Calculated properties

Q: What does r2SCAN give for IrTl₂LiO₆ (P2₁/c)?
A: The bulk modulus K is 91 GPa.

Q: What does HSE06 give for TaNbIr6 (P-6m2) (+4.5% biaxial strain in the (0001) plane)?
A: The density of states within about 0.2 eV of the Fermi energy is 0.311 states/eV per atom.

As measured, AlV2C (211 MAX phase, P63/mmc) has a Poisson's ratio of 0.2 and a transverse speed of sound of 4913 m/s. As measured, AlV2C (P63/mmc) has a longitudinal speed of sound of 7.989 km/s (polycrystal, ultrasonic speeds of sound).
Task: estimate the PBEsol result for AlV₂C (R3m).
Answer: C13 105.7 GPa, C33 336.9 GPa, C44 151.3 GPa, ν (Hill average) 0.196, polycrystalline longitudinal sound velocity 8.548 km s⁻¹ and transverse sound velocity vt of the polycrystalline aggregate 5.256 km s⁻¹

Task: estimate the r2SCAN result for Ca3NiCu (P21/m).
Answer: calculated Eg 0.0 eV

Q: What does r²SCAN+rVV10 give for MgInGaTe4 (I-4)?
A: The bulk modulus K is 30 GPa.

Task: estimate the PBEsol+SOC result for LiCaPb (P-6m2).
Answer: plasma frequency ωp 2.1 eV, rms electron speed at EF 0.37 ×10⁶ m/s, electronic density of states N(EF) for both spin directions 0.32 per eV per atom, dimensionless electron–phonon coupling (EPC) strength λ 0.28, transport e-ph coupling strength (λtr) 0.30 and energy below which phonons contribute 50% of the transport coupling constant λtr 8.6 meV

Task: estimate the HSEsol result for ZnBa₂Si₂O₇ (C2/c).
Answer: a 8.373 Å, b 10.634 Å, unit cell dimension c 8.385 Å and β 111.08 °

Q: What does r²SCAN+rVV10 give for C₁₄H₁₃Cl₂NO₂S (P1̄)?
A: The nitrogen 2p occupation number per atom is 3.9, the centroid of the occupied N 2p PDOS (E_VBM = 0) is -5.28 eV, the sulfur 3p occupation number per atom is 1.5, the centroid of the occupied S 3p PDOS (E_VBM = 0) is -7.35 eV, the chlorine 3p occupation number per atom is 5.0 and the centroid of the occupied Cl 3p PDOS (E_VBM = 0) is -3.15 eV.

Task: estimate the r2SCAN result for Au₅Ag₄Mn (P4/mmm).
Answer: Mn-3d N(EF) per eV per Mn atom 0.29, Ag-4d N(EF) per eV per Ag atom 0.045 and Au-5d N(EF) per eV per Au atom 0.069

Task: estimate the r²SCAN+rVV10 result for TiSCl (Pmmn).
Answer: V/N 20 Å3/atom

Q: What does HSE06 give for a complex of a La substitutional on Zr and a C substitutional on O (LaZr–CO) in baddeleyite (ZrO₂)?
A: The total magnetisation (charge state +3) is 0 Bohr magnetons, the total magnetisation (charge state 0) is 1 Bohr magnetons, the total magnetisation (charge state -1) is 0 Bohr magnetons and the total magnetisation (charge state -3) is 0 Bohr magnetons.

Q: What does r²SCAN+rVV10 give for DyO₂H₂Cl (P2₁/m) (at a temperature of 300 K)?
A: The median velocity of phonons carrying heat along the best-conducting direction is 2.0 km s⁻¹ and the τ_median of heat carriers along the axis of largest κ is 6.9 ps.